Computed values

## AgCl₈Li₂Th (space group P1̄)
r2SCAN+rVV10 results
electron mass (at 7° from [1−10]): 5.3 m_e
electron mass (at 15° from [11−1]): 8.8 m_e
electron mass (at 3° from [111]): 42 m_e

## ZnIn5Ga4 (space group C2/m)
r2SCAN meta-GGA results
remark: elastically unstable
elastic constant (C44): 1.8 GPa
elastic constant (C55): 4.5 GPa
elastic constant (C66): -2.1 GPa
elastic constant (C15): 1.1 GPa
elastic constant (C25): 2.5 GPa
elastic constant (C35): -3.7 GPa

## NaAlSe2 (space group C2/c)
r2SCAN meta-GGA results
electrons per atom (filled shells, Al 3p): 1.7
electrons per atom (filled shells, Se 4p): 4.8
band centre from the valence band top (filled shells, Se 4p): -1.88 eV

## BaTiO3 (space group Amm2), Ba vacancy
r2SCAN with HSE06 band edges results
remark: By its imaginary polar vibration the perfect crystal would distort at 0 K, and these numbers are for the undistorted form
transition level above valence band (+2/+1): 0.73 eV
transition level below conduction band (+2/+1): 3.01 eV

## Nd(NO₃)(SO₄)·3H₂O (space group P2₁/m)
r2SCAN+rVV10 shifted to the HSE06 gap results
remark: 4f levels left out
onset of direct absorption at 1 per μm: 5.62 eV
calculated onset above band gap: 0.34 eV
onset of direct absorption at 10 per μm: 6.47 eV
direct absorption at 589 nm: 0.00 per μm
efficiency of an ideal solar cell 0.5 μm thick by direct absorption: 0.0 %

## YMg3Ir (space group P21/m)
r2SCAN meta-GGA results
elastic constant (C11): 112 GPa
elastic constant (C12): 34.5 GPa
elastic constant (C13): 34.0 GPa
elastic constant (C22): 112 GPa
elastic constant (C23): 26.0 GPa
elastic constant (C33): 110 GPa

## a-O₆₆.₆₇Zr₃₃.₃₃, substitutional Cl impurity at the O site, arithmetic mean over sites, Fermi level at E_V, with respect to molecular Cl₂ and molecular O₂
HSE06 hybrid DFT results
remark: this method failed its lab check; a learned potential made the glass; the carrier often lies away from the defect
formation energy (charge 0): 3.67 eV
formation energy (charge -1): 8.19 eV

## C₁₄H₁₀IN₃O₂ (space group P1̄)
r2SCAN+rVV10 results
electrons per atom (filled shells, N 2p): 2.8
band centre from the valence band top (filled shells, N 2p): -4.74 eV
electrons per atom (filled shells, I 5p): 4.9
band centre from the valence band top (filled shells, I 5p): -1.43 eV

## Mo₅V (space group Cmmm)
r2SCAN meta-GGA results
absorption of a small sphere in water (400 to 700 nm): 9.6 μm²/μm³
absorption of a small sphere in water (700 to 1350 nm): 3.8 μm²/μm³

## B₆CdO₁₈Pb₈ (space group R3̄)
r2SCAN meta-GGA results
electron effective mass: 2.30 m_e

## BiCo₃O₈ (space group C2/m)
r2SCAN+U results
electron mass (at 7° from the normal to the bc plane): 1.2 m_e
electron mass (at 7° from c): 1.6 m_e
electron mass (along b): 1.7 m_e

## As₂CsLi₄Rb (space group Pmm2)
HSE06 hybrid DFT results
calculated least direct gap: 1.30 eV
calculated band gap with spin-orbit coupling: 1.29 eV

## CaLa₂Te₄ (space group I4̄2d), T = 600 K
r2SCAN+rVV10 results
frequency below which heat is carried in 100 nm grains (50%): 40 cm-1
frequency below which heat is carried in 100 nm grains (90%): 110 cm-1

## CoIr₂Zn (space group P4mm), (110)-oriented surface, film 7.6 angstroms in thickness
DFT-LDA results
magnetic moment: 0.4 μB/atom

## BaCN2 (space group R-3c), (41-50) surface, ending in N over BaC (out of BaCN), half a plane of N, Ba, C, N (out of BaCN), BaC and N, from the bulk band edges
r2SCAN meta-GGA results
surface ionization energy: 4.3 eV

## La5Mo2O12 (space group P1)
r2SCAN+U results
bulk over shear modulus: 2.67
longitudinal sound speed: 5.79 km/s
transverse sound speed: 2.89 km/s
mean sound speed: 3.25 km/s
Debye temperature: 387 K
minimum lattice thermal conductivity: 1.0 W/(m K)

## CuGaGeTe4 (space group I-4)
r2SCAN+rVV10 results
bulk over shear modulus: 1.64
longitudinal sound speed: 3.49 km/s
transverse sound speed: 2.03 km/s
mean sound speed: 2.25 km/s
Debye temperature: 218 K
minimum lattice thermal conductivity: 0.45 W/(m K)

## L12 Pd₃Y
r2SCAN meta-GGA results
bulk modulus: 138 GPa

## tripotassium hexafluoroaluminate (space group Fm3̄m), p-type transport
r2SCAN + SOC results
remark: The holes are so heavy that they may hop rather than move in bands, which the calculation assumes
highest power factor over relaxation time (300 K): 18 ×10¹⁰ W/(m K² s)
highest power factor over relaxation time (600 K): 17 ×10¹⁰ W/(m K² s)
highest power factor over relaxation time (900 K): 14 ×10¹⁰ W/(m K² s)

## Al₂B₂O₇V (space group R32)
r2SCAN+U results
remark: without LO-TO splitting
highest zone-center phonon: 1296 cm-1

## 2D heterostructure PtSTe/HfSeS
r2SCAN+rVV10 with HSE06 band edges results
remark: this method failed a lab check: barrier for holes
hole barrier from the lower sheet into the upper: -1.048 eV

## Ba2NdSbO6 (space group R-3), K on Ba's site
r2SCAN with HSE06 band edges results
emission width at 300 K (electron capture at charge 0): 0.69 eV

## Mg(HSO₄)₂·H₂O (space group P2₁/c)
r2SCAN+rVV10 shifted to the HSE06 gap results
refractive index at 589 nm (perpendicular to the ab plane): 1.54
refractive index at 589 nm (along a): 1.58
refractive index at 589 nm (along b): 1.58

## Mn₂O₅Sr₃ (space group Cmmm)
r2SCAN meta-GGA results
formation energy: -2.5 eV/atom

## Li₃O₈Ti₃V (space group C2/m)
r2SCAN+U results
electron density of states mass: 3.0 m_e
effective density of conduction states at 300 K: 1.3e+20 per cm³
distance to the next conduction band of its spin: 0.09 eV
hole mass: 3.6 m_e
hole density of states mass: 5.1 m_e
effective density of valence states at 300 K: 2.9e+20 per cm³

## C₂FeLu (space group P4/nmm)
HSE03 results
calculated band gap: 0.0 eV

## dicalcium ruthenate (space group I4/mmm)
r2SCAN meta-GGA results
volume: 13 Å³/atom
experiment: Ca2RuO4 (Pbca): volume 12.69 Å³/atom (diffraction)

## MoSSe₂TeW (space group P3m1)
r2SCAN+rVV10 results
formation energy: -0.6 eV/atom

## GeO₅Pb₃ (space group P2₁), missing O atom, Wyckoff position 2a (0.12, 0.69, 0.89)
r2SCAN with HSE06 band edges results
zero phonon line (hole capture at charge +1): 1.66 eV
relaxation energy (hole capture at charge +1): 0.93 eV
mean phonon energy (hole capture at charge +1): 27 meV
classical barrier to nonradiative capture (hole capture at charge +1): 0.14 eV
emission peak if radiative (hole capture at charge +1): 0.73 eV
emission width at 300 K (hole capture at charge +1): 0.54 eV

## AsMg₄RbSb₂ (space group P4/mmm)
r2SCAN+rVV10 results
electron effective mass: 0.31 m_e

## Bi₅CaTh₄ (space group Immm)
the Boltzmann equation for a metal (r2SCAN, scaled by Ziman's formula, with PBEsol's spin-orbit correction) results
phonon-limited resistivity at 77 K by Ziman's formula in r2SCAN, with any correction for spin-orbit coupling: 11.87 μΩ cm

## C₁₆H₉BCl₄F₂N₂O (space group P1̄)
r2SCAN+rVV10 results
volume: 12 Å³/atom